Measured properties

composition & method & volume of the conventional unit cell \\
\hline
Er2Ni21B6 (Fm-3m, 116 atoms per cell, 298 K) & experiment & 1205 Å³, or 10.38 Å³ per atom \\
YbAgBi (P63mc, Z = 2, powder XRD) & experiment & 155.6 Å³, or 25.93 Å³ per atom \\
MnSi (cubic, P213, Z = 4) & experiment & 94.63 Å³, or 11.83 Å³ per atom \\
TbB2Ru3 (P6/mmm, 6 atoms per cell, diffraction) & experiment & 78.71 Å³, or 13.12 Å³ per atom \\
Na2H4WO6 (Pbca, 104 atoms per cell, 291 K, diffraction) & experiment & 1244 Å³, or 11.96 Å³ per atom \\
PuNi2 (Cu2Mg type, Fd-3m, Z = 8, X-ray diffraction) & experiment & 367.1 Å³, or 15.29 Å³ per atom \\
CuHgSI (Pna21, 16 atoms per cell, diffraction) & experiment & 417.8 Å³, or 26.11 Å³ per atom \\
EuMgNiH4 (P213, 28 atoms per cell, diffraction) & experiment & 321.2 Å³, or 11.47 Å³ per atom \\
RbInP2O7 (P21/c, 44 atoms per cell, 293 K, diffraction) & experiment & 645 Å³, or 14.66 Å³ per atom \\
Rb2PbCl6 (Fm-3m, Z = 4, diffraction) & experiment & 1061 Å³, or 29.46 Å³ per atom \\
NiSb (NiAs type, P63/mmc, 4 atoms per cell) & experiment & 69.37 Å³, or 17.34 Å³ per atom \\
AuCd (trigonal, P31m, 18 atoms per cell, 298 K, X-ray diffraction) & experiment & 329.8 Å³, or 18.32 Å³ per atom \\